Calculated properties

crystal	space group	system	functional	remark	result	expt.
lonsdaleite germanium	-	-	Tersoff (force field)	-	volume 22.6 Å³/atom	Ge (Fd-3m): volume = 22.64 Å³/atom (298 K, diffraction)
La₄SiTe₂Se	P2/m	-	r2SCAN+rVV10	-	states at the Fermi level 0.44 per eV per atom	-
orthorhombic AgCu₂PS₄(110) on top of antifluorite Mg₂Si(111)	-	-	r2SCAN+rVV10	-	work of separation 0.769 J/m²; shortest distance across 2.33 Å; interface dipole 0.795 eV	-
KHBr₂	C2/c	-	r²SCAN	-	density 2.647 g/cm³; mean distance to the nearest neighbour 2.022 Å; lattice constant a 10.53 Å; lattice constant b 5.561 Å; lattice constant c 9.566 Å; β of the conventional cell 116.3 °	-
Rh2Ga3	I4/mmm	-	r²SCAN	-	resistivity times mean free path along worst axis 32.7 ×10⁻¹⁶ Ω m²	-
BaYPd2Al4	Amm2	-	r²SCAN	-	states at the Fermi level 0.56 per eV per atom	-
AmZn3As3	P63/mmc	-	r²SCAN	-	energy of formation -0.59 eV/atom	-
NaGaOSe	Pmc21	-	r²SCAN	elastically unstable	elastic constant (C44) 19.9 GPa; elastic constant (C55) 14.5 GPa; elastic constant (C66) -4.9 GPa	-
Eu5Rh2	C2/c	-	r²SCAN	-	elastic constant (C44) 21.0 GPa; elastic constant (C55) 20.2 GPa; elastic constant (C66) 12.5 GPa; elastic constant (C15) 0.4 GPa; elastic constant (C25) -2.1 GPa; elastic constant (C35) -1.0 GPa	-
ZrGeTe₄	Cmc2₁	-	HSE	-	theoretical band gap 0.75 eV	optical gap = 0.5 eV (roughly, an indirect gap, at room temperature, from a Tauc plot, on bulk flakes)
Si5C	P3m1	at 4 GPa	GFN1-xTB (tight binding)	-	lowest optical phonon at the zone centre (negative if imaginary) 88.37 cm⁻¹	-
ScAgGa	Imm2	-	r²SCAN	-	energy of formation -0.47 eV/atom	-